DFT results

With r2SCAN meta-GGA, we obtain for tetragonal Y5AlSe4 in I4/m, No. 87 a lightness in the CIE L*a*b* color space of 66, a colour parameter a* of 2, a CIELAB yellow-blue coordinate b* of 2 and a CIELAB chroma of 3.

With HSE06 hybrid DFT, we obtain for orthorhombic Pr2PtO4 in Cmce, No. 64 (remark: 4f levels left out) a calculated direct gap Eg^dir of 2.03 eV, a calculated Eg (with SOC) of 1.88 eV and a calculated direct band gap with SOC of 1.89 eV.

Calculations on rhombohedral PtCu5Al in R3m, No. 160 with PET-OMAD-S (machine-learned potential) yield a formation energy from the elements of -0.06 eV atom⁻¹.

With r2SCAN+rVV10, we obtain for Sb2Se3 (100)/AlInAs2 (100) [zincblende (110)] a work of separation of 0.40 J/m², a shortest nearest-neighbour distance across the interface of 2.53 Å and a dipole-induced potential shift at the interface of -0.71 eV.

Calculations on cubic (SF3)(BF4) in P213, No. 198 with r2SCAN+rVV10 yield a ρ of 2.44 g/cm^3, an energy above the convex hull of competing phases of 19 meV per atom and a cohesive energy of 4.06 eV atom⁻¹.

With r2SCAN meta-GGA, we obtain for monoclinic MgMo2O7 in P21/c, No. 14 (T = 300 K) a median vg (heat carriers) of 2.0 km s⁻¹.

With r2SCAN meta-GGA, we obtain for orthorhombic ordered Sr0.5Ca0.5Si in Pmc21, No. 26 an interband imaginary permittivity ε″ at 3 eV of 14 and an interband imaginary permittivity ε″ at 5 eV of 6.8.

With r2SCAN meta-GGA, we obtain for cubic YAs in F-43m, No. 216 an atomic volume of 33.6 A^3/atom. Measurements on YAs (Fm-3m) find a volume of 24.21 Å³/atom (diffraction).

Calculations on orthorhombic Ti4V3Cr5 in Amm2, No. 38 with r2SCAN meta-GGA yield a d(log moment)/d(log volume) of 29.3 and a modulus of hydrostatic compression of 128 GPa.

Calculations on tetragonal CuGa2AsSe2 in I-4m2, No. 119 with r2SCAN meta-GGA yield an atomic volume of 22.2 A^3/atom.

Calculations on a Si antisite on the Hf site neighboring B incorporated on the Si sublattice in zircon-type HfSiO4 with PBE0 (remark: the host may rearrange around B_Si–Si_Hf(+2)) yield a metastable ε(2+/+) − Ev of 0.91 eV.

Calculations on hexagonal LiBa2AuAs2 in P-6m2, No. 187 with N12 yield an atomic volume of 26.6 A^3/atom.

Calculations on Zr incorporated on the Sc sublattice in orthorhombic Sc(TeO3)F in Pnna, No. 52 (4c (0.25, 0, 0.18)) with r2SCAN with HSE06 band edges yield a ZPL (h⁺ capture at q = 0) of 3.27 eV, a reorganisation energy λ for hole capture by a centre of charge 0 of 2.07 eV, a ⟨ħω⟩ (h⁺ capture, initial q = 0) of 43 meV, a lower limit on the Huang–Rhys factor for hole capture by a center of charge 0 of 48.3, a classical barrier ΔEb for non-radiative hole capture in the 0 charge state of 0.17 eV and an emission peak energy for radiative hole capture in charge state 0 of 1.20 eV.

With RPBE, we obtain for the (115) surface of Fe7Pd3 in P4/mmm an oxygen adsorption energy calculated with the RPBE functional of -0.73 eV.

With r2SCAN meta-GGA, we obtain for orthorhombic PdCu2Au in Pmmn, No. 59 a total DOS at the Fermi energy calculated with SOC of 0.28 per eV per atom.

Calculations on tetragonal ordered ScBiTe0.5Se0.5 in P4mm, No. 99 (biaxially strained by -1% in the (100) plane) with r2SCAN meta-GGA yield a lattice parameter c of 8.644 Å, a ρ of 7.609 g/cm^3, an average nearest-neighbour interatomic distance of 2.885 Å, a minimum first-shell distance around Te of 2.862 Å, a maximum first-shell bond length around tellurium of 3.075 Å and a strain perpendicular to the (100) plane of 1.021 %.

Calculations on K2Na3H5 in C2/m with r2SCAN meta-GGA yield a potassium 3p occupation number per atom of 6.0, a centre of gravity of the occupied K 3p states with respect to the top of the valence band of -13.09 eV, a hydrogen 1s occupation number per atom of 1.6 and a centre of gravity of the occupied H 1s states with respect to the top of the valence band of -0.82 eV.

With r2SCAN meta-GGA, we obtain for Ba3ScTa2O9 in P-3m1 a 450 nm reflectance of 9 %, a 550 nm reflectance of 6 %, a 633 nm reflectance of 5 % and a 650 nm reflectance of 5 %.

Calculations on monoclinic Tl3Bi2CrTe6 in C2/m, No. 12 with r2SCAN+rVV10 yield a thallium 6s occupation number per atom of 1.9, a mean energy of the filled thallium 6s states measured from the Fermi level of -5.47 eV, a thallium 6p occupation number per atom of 1.1, a bismuth 6s occupation number per atom of 2.0, a mean energy of the filled bismuth 6s states measured from the Fermi level of -11.14 eV and a bismuth 6p occupation number per atom of 2.6.

With r2SCAN meta-GGA, we obtain for orthorhombic MnIr5 in Amm2, No. 38 a d(log moment)/d(log volume) of 1.25 and a modulus of hydrostatic compression of 313 GPa.

With r2SCAN with HSE06 band edges, we obtain for N incorporated on the O sublattice in tetragonal AgZnAsO4 in I-4, No. 82 a number of unpaired electrons (q = 0) of 1 and a number of unpaired electrons (q = -1) of 0.00.

With r2SCAN with HSE06 band edges, we obtain for Hf vacancy in HfO2 in P42/nmc (in the growth that favours it most) a defect formation enthalpy with the Fermi energy at midgap of 0.11 eV.

Calculations on rhombohedral NiCo2PdTe6 in R3, No. 146 with r2SCAN meta-GGA yield a tellurium 5s occupation number per atom of 1.9, a mean energy of the filled tellurium 5s states measured from the Fermi level of -11.82 eV, a tellurium 5p occupation number per atom of 4.2 and a mean energy of the filled tellurium 5p states measured from the Fermi level of -3.60 eV.

With r2SCAN + spin-orbit coupling, we obtain for hole-type charge carriers in paraelectric SbSI a thermoelectric power at 300 K and a carrier density of 1e+18 cm⁻³ of 620 uV/K, a thermoelectric power at 300 K and a carrier density of 1e+19 cm⁻³ of 422 uV/K, a thermoelectric power at 300 K and a carrier density of 1e+20 cm⁻³ of 233 uV/K and a thermoelectric power at 300 K and a carrier density of 1e+21 cm⁻³ of 88 uV/K.